- RbMgCd₃Sb₃ (Pmm2): DFT-HSE06 theoretical smallest direct band-gap energy Eg,dir 0.49 eV, theoretical band-gap energy (incl. SOC) 0.30 eV, theoretical minimum direct band gap with spin-orbit coupling 0.30 eV
- Sr₂BiBr (R3̄m): DFT-HSE06 theoretical smallest direct band-gap energy Eg,dir 1.14 eV
- BaSr₂MgBr₈ (P2/m): DFT-HSE06 theoretical smallest direct band-gap energy Eg,dir 5.11 eV, theoretical band-gap energy (incl. SOC) 5.02 eV
- Mg₂TaNi₃Sb₃ (Cc): DFT-HSE06 theoretical smallest direct band-gap energy Eg,dir 0.73 eV, theoretical band-gap energy (incl. SOC) 0.62 eV, theoretical minimum direct band gap with spin-orbit coupling 0.74 eV
- Rb2SnTe2S (P-1): DFT-HSE06 theoretical smallest direct band-gap energy Eg,dir 2.53 eV, theoretical band-gap energy (incl. SOC) 2.25 eV, theoretical minimum direct band gap with spin-orbit coupling 2.37 eV
- CaAg₂O₄ (I4₁/a): DFT-HSE06 theoretical smallest direct band-gap energy Eg,dir 2.61 eV, theoretical band-gap energy (incl. SOC) 2.48 eV
- CsAc(HF2)2F2 (C2/c): DFT-HSE06 theoretical smallest direct band-gap energy Eg,dir 8.74 eV, theoretical band-gap energy (incl. SOC) 8.66 eV, theoretical minimum direct band gap with spin-orbit coupling 8.66 eV
- LaZnFe2O6 (Pm): DFT-HSE06 theoretical smallest direct band-gap energy Eg,dir 1.23 eV
- C₁₄H₁₅ClN₂O (P1̄): DFT-HSE06 theoretical smallest direct band-gap energy Eg,dir 2.89 eV, theoretical band-gap energy (incl. SOC) 2.86 eV
- NaCo₂CrF₈ (Cmmm): DFT-HSE06 theoretical smallest direct band-gap energy Eg,dir 4.13 eV
- TlInS₂-II (R3̄m): DFT-HSE06 theoretical smallest direct band-gap energy Eg,dir 1.90 eV; vs lab value: TlInS2 (layered, C2/c): smallest direct gap 2.58 eV (10 K, absorption and reflection spectroscopy)
- Zr₅Ti₇O₂₄ (Pc): DFT-HSE06 theoretical smallest direct band-gap energy Eg,dir 4.84 eV, theoretical band-gap energy (incl. SOC) 4.84 eV
- LiTi2(PO4)3 (R-3c): DFT-HSE06 theoretical smallest direct band-gap energy Eg,dir 4.32 eV, theoretical band-gap energy (incl. SOC) 4.31 eV
- Li4MnFe3(BO3)4 (P1): r2SCAN+U theoretical smallest direct band-gap energy Eg,dir 3.00 eV
- LaWO₅ (P1̄): r2SCAN+rVV10 theoretical smallest direct band-gap energy Eg,dir 1.62 eV
- MgZnTeSe (R3m): r2SCAN+rVV10 theoretical smallest direct band-gap energy Eg,dir 1.00 eV
- LiGaWMo₂O₈ (Cm): DFT-HSE06 theoretical smallest direct band-gap energy Eg,dir 2.55 eV, theoretical band-gap energy (incl. SOC) 2.55 eV, crystal density 7.27 g/cm3, energy above the convex hull of competing phases 23 meV/atom
- LiTaRuSi (F4̄3m): DFT-HSE06 theoretical smallest direct band-gap energy Eg,dir 2.25 eV, theoretical band-gap energy (incl. SOC) 1.13 eV, theoretical minimum direct band gap with spin-orbit coupling 2.05 eV
- Ca(O₂)Cl₂ (C2/m): DFT-HSE06 theoretical smallest direct band-gap energy Eg,dir 5.09 eV
- Li₃YNp₂Se₆ (C2/m): DFT-HSE06 theoretical smallest direct band-gap energy Eg,dir 1.83 eV
- Bi₈In₃IrTa₃SbO₂₈ (P1): DFT-HSE06 theoretical smallest direct band-gap energy Eg,dir 2.28 eV, theoretical band-gap energy (incl. SOC) 1.81 eV, crystal density 8.89 g/cm3, energy above the convex hull of competing phases 12 meV/atom
- RbSm₂Ag₃Se₅ (Cmcm): DFT-HSE06 (remark: 4f levels left out) theoretical smallest direct band-gap energy Eg,dir 1.99 eV
- Ni3Ta7O20 (Cmmm): DFT-r2SCAN theoretical smallest direct band-gap energy Eg,dir 0.37 eV
- Cs₂RbCoF₆ (Immm): DFT-HSE06 theoretical smallest direct band-gap energy Eg,dir 4.19 eV